First-principles data

| Compound | Symmetry | System | Functional | Calculated smallest direct gap [eV] | measured |
|---|---|---|---|---|---|
| ZnCdSe2 | P3m1 | - | GGA-PBEsol | 0.643 | ZnCdSe2 (alloy, F-43m): band gap 2.1 eV (experimental value quoted from Adachi's 2009 compilation) |
| ZnO (zinc oxide) | F-43m | 10 GPa | GW (G₀W₀@PBEsol) | 1.997 | ZnO (zinc blende, F-43m) at ambient pressure: band gap 3.27 eV |
| ε-molybdenum trioxide | - | sheet, number of layers: 2 | vdW-DF2 | 2.469 | MoO3 (orthorhombic alpha-MoO3, Pnma): smallest direct gap 3.2 eV (nanostructure, diffuse reflectance spectroscopy) |
| AlInN2 | R-3m | - | SCAN | 2.863 | Al0.5In0.5N (alloy, wurtzite, P63mc): optical gap 2.56 eV (film, sputtered on sapphire, degenerate n-type 10^20-10^21 cm-3, Burstein-Moss shifted) |
| SiGe | Imm2 | - | HSE03 | 0.770 | - |
| 2H-silver indium oxide | - | - | LDA | 1.175 | AgInO2 (3-layer polytype, R-3m): smallest direct gap 3.0 eV (powder, diffuse reflectance) |
| AlGa2Y2N5 | I-4m2 | - | HSE | 2.440 | - |
| Bi2Mg2Ca | P-3m1 | - | GW (G₀W₀@LDA) | 1.057 | - |
| Mg5ZnO6 | P2/m | +2.25% shear strain between [001] and [100] | GGA-PBEsol | 3.519 | - |
| HfSiC2 | R3m | ε_[0001] = -2%, uniaxial | GGA-PBEsol | 1.250 | - |
| Li2HfWO6 | P4/m | - | HSE | 3.694 | - |
| InGaSe2 | - | sheet, two layers, parallel, Se over Se | PBE+D3(BJ) | 1.320 | - |